When GeSiCSn (Cc) is calculated with HSE06, the calculated lowest direct bandgap is 0.472 eV.
We ran M06-SX on AlNbO4 (aluminium niobate) (I-4m2) and found that its calculated lowest direct bandgap is 3.870 eV.
Experimentally, bulk CuInS2 (tetragonal, I-42d) has a band gap of 1.5 eV (direct). When the (11-20) facet of CuInS2 (copper indium sulfide) (R3m) (5.8 Å film) is calculated with HSE06, the calculated lowest direct bandgap is 1.161 eV.
We ran HSE06+D3 on As2Se3S (Cm) and found that its calculated lowest direct bandgap is 1.503 eV.
When SrSe (Fm-3m) is measured, the smallest direct gap is 4.47 eV (NaCl type, single crystal, 2 K, direct gap at X point). When rock-salt strontium selenide is calculated with mBEEF, the calculated lowest direct bandgap is 3.623 eV.
We ran HSE06 on Ba3In4O9 (R3) and found that its calculated lowest direct bandgap is 3.124 eV.
We ran HSE12s on LiBa2CuBi2 (P-6m2) and found that its calculated lowest direct bandgap is 0.531 eV.
We ran B1WC on Ga2Se2Te (I41md) and found that its calculated lowest direct bandgap is 2.635 eV.
We ran optB86b-vdW on TiGeO4 (I-4) and found that its calculated lowest direct bandgap is 4.463 eV.
We ran SOGGA on the (11-20) facet of CuGePS (R3m) (9.3 Å film) and found that its calculated lowest direct bandgap is 0.467 eV.
As measured, Ba2ScTaO6 (Fm-3m) has a band gap of 4.66 eV (powder, diffuse reflectance). When Ba2ScTaO6 (P4/mmm) is calculated with HSE03, the calculated lowest direct bandgap is 2.307 eV.
We ran HSE06+D3(BJ) on ZrSeS4 (P2/m) and found that its calculated lowest direct bandgap is 1.535 eV, its hole effective mass (harmonic mean over directions) is 0.200 m_e, its G_H is 29.51 GPa, its Young's modulus E in the Hill approximation is 72.24 GPa and its ν_H is 0.224.
When CsZnAs (P6_3/mmc) is calculated with HSE06, the calculated lowest direct bandgap is 1.022 eV.
When C6H2B2Cl2O4 (P-1) (at 2 GPa) is calculated with evGW@r2SCAN, the calculated lowest direct bandgap is 6.295 eV.
Experimentally, unstrained SiO2 (P42/mnm) has an optical gap of 8.75 eV (single crystal, 290 K, optical absorption threshold). We ran r2SCAN on SiO2 (silicon dioxide) (Cc) (+4.5% shear strain between [010] and [001]) (remark: doubtful: the cell isn't fully relaxed) and found that its calculated lowest direct bandgap is 6.320 eV.
When BaSr2Sc2O6 (I4/mmm) is calculated with evGW0@r2SCAN, the calculated lowest direct bandgap is 3.393 eV.